DFT results

According to DFT (r2SCAN), K2Na2CeO4 in #12 has an isochoric specific heat at 298 K of 0.602 J/(g K).
At the r2SCAN+rVV10 level, HfTaSeS3 in #6 shows a calculated band gap of 0.0 eV.
At the HSE06+D3(BJ) level, laitakarite (Bi4Se3) in #166 shows a volume of 29 Å³/atom. In the lab, Bi4Se3 (R-3m) shows a volume of 30.08 Å³/atom (diffraction).
According to r2SCAN+U+rVV10, RbSnVCl6 in #149 has a quadrupole coupling size (Cl) of 15.8 MHz and a highest NQR line (Cl) of 8.60 MHz.
According to DFT (r2SCAN), Y2TiRh4P3 in #115 has a volume of 16 Å³/atom.
According to DFT (r2SCAN), Y7AlS5 in Cmcm has a plasma frequency of 2.42 eV, a rms Fermi velocity of 3.10 ×10⁵ m/s, a resistivity times mean free path of 28.4 ×10⁻¹⁶ Ω m², a lowest plasma frequency of 1.90 eV, a highest plasma frequency of 2.76 eV and a resistivity times mean free path along best axis of 21.8 ×10⁻¹⁶ Ω m².
According to DFT (r2SCAN), Ti2VGa in P42/mmc has a states at the Fermi level per eV per atom of its element (Ti 3d) of 1.36, a states at the Fermi level per eV per atom of its element (V 3d) of 0.89, a states at the Fermi level per eV per atom of its element (Ga 4s) of 0.017 and a states at the Fermi level per eV per atom of its element (Ga 4p) of 0.27.
At the DFT (r2SCAN) level, NbRhPt4 in Cmmm shows a magnetic moment of 0.1 μB/atom.